Computed values

rock-salt TiC in Fm-3m by GFN1-xTB (tight binding) => volume 10 Å³ per atom [observed: volume 10.13 Å³/atom (diffraction)]
RbI(110) (Fm-3m)/Ca2Al2O5(010) (Ima2) heterojunction by r2SCAN+rVV10 with HSE06 band edges => valence offset (film less substrate) -0.139 eV, conduction offset (film less substrate) -0.822 eV
K2CuVSe4 in Fddd, holes by r2SCAN+SOC (remark: The undoped crystal's own electrons and holes change the coefficient by 10 μV/K or more up to 10¹⁸ per cm³ at 900 K, and the second set's often at heavier doping and lower temperature too. Those values hang on the gap, and on giving electrons and holes the same relaxation time. r2SCAN usually makes a gap too narrow) => highest power factor over relaxation time (300 K) 11 ×10¹⁰ W/(m K² s), highest power factor over relaxation time (600 K) 26 ×10¹⁰ W/(m K² s), highest power factor over relaxation time (900 K) 36 ×10¹⁰ W/(m K² s)
Mg2Zr5O12 in P-1, (112) surface by DFT-r2SCAN => surface energy 0.9 J/m²
Na2AlRh2O6 in C2/m by DFT-r2SCAN => energy above hull 24 meV/atom, cohesive energy 4.83 eV/atom, density 5.08 g/cm³
Sr3Ga4 in Cmcm by DFT-r2SCAN => permittivity at 633 nm (ε1) -5.2, permittivity at 633 nm (ε2) 18
ordered W0.5Mo0.5S2 in Amm2, interstitial H atom (H(i)) by DFT-HSE06 => transition level above valence band (+1/0) 0.95 eV, transition level below conduction band (+1/0) 0.58 eV, transition level above valence band (0/-1) 1.31 eV, transition level below conduction band (0/-1) 0.22 eV
WCrCo2B2 in Pmn21 by DFT-r2SCAN => shear modulus 183 GPa, Young's modulus 454 GPa
tetragonal InTe in I4/mcm by r2SCAN+rVV10 => shear modulus 15 GPa, Young's modulus 38 GPa
Ti2GeN in P63/mmc by anisotropic Eliashberg theory in r2SCAN => superconducting temperature by anisotropic Eliashberg theory in r2SCAN 1.8 K
Ce5P4S in Immm by DFT-PBEsol => energy of formation -1.6 eV per atom
KLiPO3F·H2O in P21/c by DFT-r2SCAN => elastic constant (C46) -3.3 GPa
ordered In0.6Ga0.4P in Imm2 by DFT-PBEsol => calculated smallest direct gap 0.853 eV
SnBiTe3 in P-31m by r2SCAN+D3(BJ) => energy of formation -0.2 eV per atom
AgInBr4 in P-42c by r2SCAN+rVV10 => shear modulus 3.1 GPa, Young's modulus 8.7 GPa, Poisson ratio 0.38, density 4.55 g/cm³, hydrostatic bulk modulus 12.2 GPa, universal anisotropy index 0.55
CsZnMnF6 in Imma by r2SCAN+U => energy of formation -2.9 eV per atom